Crystal & Space group & System & Functional & Result & experiment \\
\hline
quadruple perovskite Fe$_4$Cu$_3$HoO$_{12}$ & - & - & r²SCAN+U & vib. entropy (50 K) 22 J/(mol K); vib. entropy (100 K) 82 J/(mol K); vib. entropy (200 K) 232 J/(mol K); vib. entropy (298 K) 368 J/(mol K); vib. entropy (600 K) 668 J/(mol K); vib. entropy (1000 K) 910 J/(mol K) & - \\
BiPd$_{12}$Sc$_3$ & P4/mmm & - & r²SCAN & E$_{hull}$ 1 meV/atom; energy of cohesion 4.69 eV per atom; DOS at the Fermi level 0.38 per eV per atom; bare electronic specific heat coefficient γ 14.4 mJ/(mol K²); crystal density 10.48 g/cm3; spin-orbit-corrected formation energy per atom -0.700 eV per atom & - \\
ordered W$_{0.375}$Mo$_{0.625}$ & Amm2 & - & r²SCAN & E$_{hull}$ 5 meV/atom; energy of cohesion 6.51 eV per atom; DOS at the Fermi level 0.44 per eV per atom; bare electronic specific heat coefficient γ 1.04 mJ/(mol K²); crystal density 13.6 g/cm3; spin-orbit-corrected formation energy per atom 0.006 eV per atom & - \\
Re$_2$CaBa$_3$O$_9$ & P$\bar{3}$m1 & - & r²SCAN & E$_{hull}$ 9 meV/atom; energy of cohesion 5.89 eV per atom; DOS at the Fermi level 0.17 per eV per atom; bare electronic specific heat coefficient γ 5.9 mJ/(mol K²); crystal density 7.61 g/cm3; spin-orbit-corrected formation energy per atom -2.624 eV per atom & - \\
GaRhRuHf & F$\bar{4}$3m & - & r²SCAN & E$_{hull}$ 0.0 meV/atom; energy of cohesion 6.12 eV per atom; DOS at the Fermi level 0.08 per eV per atom; bare electronic specific heat coefficient γ 0.76 mJ/(mol K²); crystal density 12.4 g/cm3; spin-orbit-corrected formation energy per atom -0.886 eV per atom & - \\
AlMoV$_2$ & Immm & - & PBEsol+DMFT & Sommerfeld coefficient γ 20.184 mJ/(mol K²) & - \\
SnNi$_5$Se$_2$ & I4/mmm & 2D sheet, 1L nanosheet & PBEsol+DMFT & Sommerfeld coefficient γ 16.512 mJ/(mol K²) & - \\
chalcopyrite MgSiP2 & I-42d & - & r²SCAN & V(300 K) 20.99 Å³ per atom; ρ(300 K) 2.26 g/cm3; B$_{static}$ 78 GPa; modulus of hydrostatic compression at a temperature of 0 K 77 GPa; modulus of hydrostatic compression at a temperature of 300 K 76 GPa; Cp at 300 K 83.2 J/(mol K) & volume 20.65 Å³/atom (diffraction), density 2.3 g/cm³ (chalcopyrite, 298 K, X-ray) \\
ZnC2O4·4H2O & P3121 & - & r²SCAN+rVV10 & vib. entropy (50 K) 32 J/(mol K); vib. entropy (100 K) 89 J/(mol K); vib. entropy (200 K) 194 J/(mol K); vib. entropy (298 K) 279 J/(mol K); vib. entropy (600 K) 481 J/(mol K); vib. entropy (1000 K) 663 J/(mol K) & - \\
Rh$_2$Ni$_2$Hf$_3$As$_4$ & Pm & - & r²SCAN & E$_{hull}$ 54 meV/atom; energy of cohesion 5.45 eV per atom; DOS at the Fermi level 0.55 per eV per atom; bare electronic specific heat coefficient γ 14.3 mJ/(mol K²); crystal density 10.58 g/cm3; spin-orbit-corrected formation energy per atom -0.838 eV per atom & - \\
Ga$_4$Co$_3$Fe & P4/mmm & - & PBEsol+DMFT & Sommerfeld coefficient γ 39.464 mJ/(mol K²) & - \\
Hf6VSb2 & P-62m & at 3 GPa & PBEsol+DMFT & Sommerfeld coefficient γ 17.748 mJ/(mol K²) & - \\